First-principles data

[r2SCAN with HSE06 band edges] kesterite Cu2ZnGeS4 (I-4), F on S's site (remark: further charges may be stable): trap level Et − Ev (1-/1+) = 0.98 eV, trap depth Ec − Et (1-/1+) = 0.92 eV
[DFT-r2SCAN] Eu6RuO12 (R-3, no. 148): magnetization M = 2.00 Bohr magnetons per atom
[DFT-HSE06] Pd0.5Pt0.5S (P42/m, no. 84), configurationally random alloy: calculated direct band gap = 1.17 eV, calculated bowing constant of the band gap = 0.30 eV
[r2SCAN+rVV10] ZnGa3Sb4 (I-42m): average Bader charge of Zn = 0.27 e, average Bader charge of Ga = 0.33 e, average Bader charge of Sb = -0.32 e
[DFT-r2SCAN] ZrPd9Bi2 (P4/mmm, no. 123): reflectivity at 450 nm = 57 %, reflectivity at 550 nm = 61 %, reflectivity at 633 nm = 61 %, reflectivity at 650 nm = 61 %
[the study of adsorption in HSE06 (starting from r2SCAN's structures)] fcc Ir (Fm-3m), (111) surface: adsorption energy E_ads of CO calculated with the HSE06 hybrid functional = -2.378 eV
[DFT-r2SCAN] Ca6Zn2Ga (Immm, no. 71): formation energy from the elements = -0.22 eV per atom
[DFT-r2SCAN] BaAgInF6 (P312, no. 149): maximum electronic contribution to the Pockels coefficient = 0.22 pm/V
[DFT-HSE06] GeS2 (P-42c): calculated band-gap energy = 3.88 eV [experimental value: GeS2 (phase not stated): band gap = 3.4 eV]
[DFT-r2SCAN] half-Heusler ThPtSn, T = 300 K: 50% quantile of the κL-weighted phonon frequency distribution = 50 cm-1, 90% quantile of the κL-weighted phonon frequency distribution = 129 cm-1
[DFT-r2SCAN] Sc2TiRu5Si2 (P4/mbm, no. 127): reflectivity at 450 nm = 52 %, reflectivity at 550 nm = 52 %, reflectivity at 633 nm = 50 %, reflectivity at 650 nm = 50 %
[r2SCAN+U] YBi2FeO6 (R3, no. 146): average on-site harmonic force constant for yttrium = 254 N/m, average on-site harmonic force constant for bismuth = 178 N/m, average on-site harmonic force constant for iron = 210 N/m, average on-site harmonic force constant for oxygen = 142 N/m
[DFT-r2SCAN] B2 PbS: shear modulus G = 17.3 GPa, Young's modulus of elasticity = 47.6 GPa, Poisson's ratio σ = 0.37, volumetric mass density = 8.26 g/cm3, modulus of hydrostatic compression = 62.1 GPa, universal anisotropy index (5G_V/GR + KV/KR − 6) = 7.2 [experimental value: PbS (Fm-3m): shear modulus = 31.9 GPa (295 K, Voigt-Reuss-Hill average of measured elastic constants), Young's modulus = 70.2 GPa (300 K, ultrasonic pulse-echo), Poisson's ratio = 0.267 (isotropic-solid value), density = 7.5 g/cm³ (300 K); PbS (cubic, Fm-3m): bulk modulus = 62 GPa (polycrystal, 293 K)]
[r2SCAN+rVV10 with HSE06 band edges] stibnite Sb2S3, point defect Sn_Sb, Wyck. 4c, x/a = 0.35, y/b = 0.25, z/c = 0.96 (remark: further charges may be stable): spectral width of the emission at T = 300 K (e⁻ capture, initial q = 0) = 0.38 eV
[r2SCAN with HSE06 band edges] CoSi2 in contact with α-Ga2O3(0001) (remark: this method failed its lab check): ΦBn = 0.99 eV, ΦBp = 3.63 eV
[Boltzmann equation in PET-MAD, on a structure that the potential relaxed and DFT didn't] TiGeO4 (Cmmm, no. 65), temperature: 300, grain: 20: directionally averaged lattice contribution to the thermal conductivity at 300 K (MLFF + BTE) = 18.71 W m-1 K-1, lattice thermal conductivity along the most conductive direction at 300 K from the Boltzmann transport equation with a machine-learned potential = 25.10 W m-1 K-1, lattice thermal conductivity along the least conductive direction at 300 K (BTE, machine-learned potential) = 14.48 W m-1 K-1, MLIP-based Boltzmann-transport lattice thermal conductivity anisotropy (highest/lowest direction) at 300 K = 1.73, Tr(κL)/3 of the isotope-pure crystal at 300 K from the phonon Boltzmann equation with an ML interatomic potential = 19.00 W m-1 K-1, mode-averaged relative phonon linewidth ⟨Γ/ω⟩ (MLFF + BTE, 300 K) = 2.49 %
[DFT-r2SCAN] Ra2AcNbO6 (C2/m): 2p orbital population per O atom (occupied states) = 5.0, centroid of the occupied O 2p PDOS (E_VBM = 0) = -1.51 eV
[r2SCAN+rVV10] CaLa3Bi4 (Pm-3m, no. 221): volume-normalized absorption cross section of a small nanosphere in water (400–700 nm) = 12 μm²/μm³, volume-normalized absorption cross section of a small nanosphere in water (700–1350 nm) = 9.0 μm²/μm³
[r2SCAN+rVV10] Ga3AsTe2Se (Cm): electron DOS effective mass = 0.14 m₀, effective density of states at the conduction band edge at 300 K = 1.4e+18 per cm³, spacing of the two lowest CBs = 0.65 eV, mh* = 0.50 m₀, density-of-states mass md* for holes = 1.1 m₀, effective valence band density of states (300 K) = 2.8e+19 per cm³
[DFT-r2SCAN] Hf5Mn4Cu (P4/mmm): maximum integrated spin magnetization within an atomic sphere = 3.46 μB
[r2SCAN+rVV10] CuBr(100) [F-43m]/AlGaAs2(001) [P-4m2] [zincblende (100)] junction, coincidence cell 4 (remark: not checked against measurements): valence-band edge of CuBr above that of AlGaAs2 = 0.73 eV, conduction-band edge of CuBr above that of AlGaAs2 = 0.22 eV
[DFT-r2SCAN] Ta6W5Mo (Immm, no. 71): Fermi-level density of states = 0.75 per eV per atom
[DFT-r2SCAN] AgCrSnSe4 (Imma), at 300 K: 50% thermal conductivity accumulation frequency at 100 nm grain size = 39 cm-1, 90% thermal conductivity accumulation frequency at 100 nm grain size = 123 cm-1
[DFT-r2SCAN] MgZr2Pd2 (P4/mbm, no. 127): stiffness coefficient c11 = 160 GPa, stiffness coefficient c12 = 105 GPa, stiffness coefficient c13 = 101 GPa, stiffness coefficient c33 = 174 GPa, stiffness coefficient c44 = 49.0 GPa, stiffness coefficient c66 = 59.7 GPa